Computed values

Within DFT (r2SCAN), the chromium vanadium oxide CrV2O4 [I4_1md] is found to have an average volume per atom of 9.7 A^3/atom.
Within DFT (r2SCAN), intermetallic Ca2RuRhIn2 [P2_1/m] (no spin) is found to have an average volume per atom of 21.9 A^3/atom.
Within DFT (r2SCAN), intermetallic InPb2Bi [P4/mmm] is found to have an average volume per atom of 30.5 A^3/atom.
the magnesium tin telluride Mg5SnTe3 [R3m] was studied in DFT (r2SCAN), where its average volume per atom equals 31.5 A^3/atom.
Within r2SCAN+rVV10, the iron bromide FeBr3 [P6_3/mcm] is found to have an average volume per atom of 27.7 A^3/atom.
Within rev-vdW-DF2, the bismuth telluride Bi8Te3 [R-3m] is found to have an average volume per atom of 35.3 A^3/atom.
3C-SiC [F-43m] (+2.4% uniaxial strain along [110]) was studied in DFT-PBEsol, where its average volume per atom equals 10.6 A^3/atom. In the lab, unstrained SiC (F-43m) shows a volume of 10.35 Å³/atom (diffraction).
the tantalum nickel copper silicide Ta4Ni3CuSi4 [Pm] was studied in DFT (r2SCAN), where its average volume per atom equals 13.4 A^3/atom.
Within r2SCAN+U, the thallium manganese oxide TlMn3O6 [Cm] is found to have an average volume per atom of 14.6 A^3/atom.
Within DFT (r2SCAN), CaCu5-type Ni5La is found to have an average volume per atom of 14.0 A^3/atom. As measured, it has a volume of 14.42 Å³/atom (diffraction).
LiNaGeO3 [Cm] was studied in DFT (r2SCAN), where its average volume per atom equals 12.7 A^3/atom.
Within EAM (force field), L10 AlTi (+3% biaxial strain in the (001) plane) is found to have an average volume per atom of 17.2 A^3/atom.